crystal; space group; case; functional; result; experiment
C7H9NO6S; P-1; -; r²SCAN+rVV10; volume 9.2 A^3/atom; volume = 9.66 Å³/atom (293 K, diffraction)
LaPS4; I41/acd, tetragonal; substitutional N impurity at the S site, 32g (0.07, 0.0, 0.84); HSE06; "ε(0/+) − Ev 0.50 eV; Ec − ε(0/+) 3.03 eV; ε(−/0) − Ev 0.75 eV; Ec − ε(−/0) 2.78 eV"; -
Au5Pt2Pd5; C2/m, monoclinic; -; r2SCAN; "average Bader volume of Pd 14.8 Å³; average Bader volume of Pt 16.8 Å³; average Bader volume of Au 16.9 Å³"; -
La3PS6; Cmc21, orthorhombic; -; r²SCAN+rVV10 shifted to the HSE06 gap; "calculated offset of the absorption onset above the band gap 0.11 eV; lowest photon energy with direct absorption coefficient α_dir ≥ 10 μm⁻¹ 3.15 eV; absorption coefficient at 589 nm from direct transitions 0.00 per μm; photovoltaic efficiency limit of a 0.5 μm film from direct optical transitions 7.3 %"; -